{"compound": "C14H10Br2", "space_group": "P2_1/c", "system": "at 1.5 GPa", "method": "DD-RSH-CAM", "theoretical lowest direct bandgap [eV]": 5.905}
{"compound": "YCuSTe", "space_group": "P21/c", "system": "(010) surface, 11.0 Å film", "method": "HSE06", "theoretical lowest direct bandgap [eV]": 1.114}
{"compound": "SrMgSe2", "space_group": "R3m", "method": "PBEsol+D3+SOC", "theoretical lowest direct bandgap [eV]": 1.926}
{"compound": "Cd3Zn2STe4", "space_group": "Cm", "method": "HSE06", "theoretical lowest direct bandgap [eV]": 1.584, "isotropic shear modulus μ (Hill approximation) [GPa]": 18.84, "E_Hill [GPa]": 49.65, "Poisson's ratio νH in the Hill approximation": 0.318, "longitudinal sound velocity vl (polycrystalline) [km s⁻¹]": 3.583, "polycrystalline shear wave velocity [km s⁻¹]": 1.852}
{"compound": "ordered Hg0.5Zn0.5S0.5Se0.5", "space_group": "R3m", "method": "HSE06", "theoretical lowest direct bandgap [eV]": 0.728}
{"compound": "ordered Mg0.5Zn0.5O", "space_group": "R3m", "system": "-2% biaxial strain in the (0001) plane", "method": "PBEsol", "theoretical lowest direct bandgap [eV]": 1.625, "expt.": "Mg0.5Zn0.5O (alloy, P63mc): band gap = 4.5 eV (film)"}
{"compound": "CdC2N2S2", "space_group": "C2/c", "system": "on the lattice of CaC2N2S2", "method": "HSE06", "theoretical lowest direct bandgap [eV]": 2.850, "harmonic mean of the directional hole effective masses [m0]": 1.411}
{"compound": "Ruddlesden-Popper Ba2SnO4", "space_group": "I4/mmm", "system": "+2% uniaxial strain along [110], other dimensions held", "method": "TASK", "theoretical lowest direct bandgap [eV]": 4.435}
{"compound": "spinel ZnGa2O4", "system": "+1.6% uniaxial strain along [001], other dimensions held", "method": "PBEsol", "theoretical lowest direct bandgap [eV]": 2.600}
{"compound": "Ga2Te5", "space_group": "I4/m", "system": "+1% uniaxial strain along [100]", "method": "evGW0@r2SCAN", "theoretical lowest direct bandgap [eV]": 1.925, "expt.": "Ga2Te5 (I4/m): smallest direct gap = 1.36 eV (film, optical absorption corrected for scattering)"}
{"compound": "CsAuBr2", "space_group": "P4/nmm", "method": "HSE12s", "theoretical lowest direct bandgap [eV]": 2.263, "harmonic mean of the directional hole effective masses [m0]": 1.054}
{"compound": "Cd2AlNS2", "space_group": "Cmc2_1", "system": "on the lattice of Zn2AlNS2", "method": "HSE06", "theoretical lowest direct bandgap [eV]": 3.214, "harmonic mean of the directional hole effective masses [m0]": 0.568}
{"compound": "Pb7S2Se2Te3(100) surface", "space_group": "P-1", "system": "8.9 Å film", "method": "AM05", "theoretical lowest direct bandgap [eV]": 0.558}
{"compound": "LiScNiSi", "space_group": "F-43m", "system": "+2.4% biaxial strain in the (001) plane", "method": "rev-vdW-DF2", "theoretical lowest direct bandgap [eV]": 0.998}
{"compound": "CsInSe2", "space_group": "C2/c", "method": "GW (G0W0@HSE06)", "theoretical lowest direct bandgap [eV]": 3.746}
{"compound": "SrSiO3", "space_group": "Pm-3m", "system": "-2.4% uniaxial strain along [110]", "method": "HSE06", "theoretical lowest direct bandgap [eV]": 5.462}
{"compound": "CH3F", "space_group": "P2_1/c", "system": "at 4 GPa", "method": "evGW0@r2SCAN", "remark": "doubtful: the cells may differ in a second way, such as a distortion that only some of them made, so their differences needn't come from the stated change", "theoretical lowest direct bandgap [eV]": 11.87}
{"compound": "ordered Zn2Se0.5S0.5Po", "space_group": "I-4", "system": "+3% uniaxial strain along [110]", "method": "PBEsol", "theoretical lowest direct bandgap [eV]": 0.325}
{"compound": "ordered Sn0.25Si0.75", "space_group": "Pmmn", "method": "PBEsol", "theoretical lowest direct bandgap [eV]": 0.319}
{"compound": "α-BeI2", "method": "HSE06+D3(BJ)", "theoretical lowest direct bandgap [eV]": 5.066}
{"compound": "Ca2ZnO3", "space_group": "Immm", "system": "on the lattice of Sr2ZnO3", "method": "LDA", "theoretical lowest direct bandgap [eV]": 1.461}
{"compound": "PtNi3O6", "space_group": "R3", "method": "r²SCAN", "theoretical lowest direct bandgap [eV]": 0.683}
{"compound": "BaSrTi2O6", "space_group": "Pmm2", "method": "r²SCAN", "theoretical lowest direct bandgap [eV]": 2.509, "expt.": "BaSrTi2O6 (alloy, Pm-3m): smallest direct gap = 3.96 eV (film, optical transmittance)"}
{"compound": "TiSi2C3", "space_group": "Imm2", "method": "PBE0-1/3", "theoretical lowest direct bandgap [eV]": 3.114}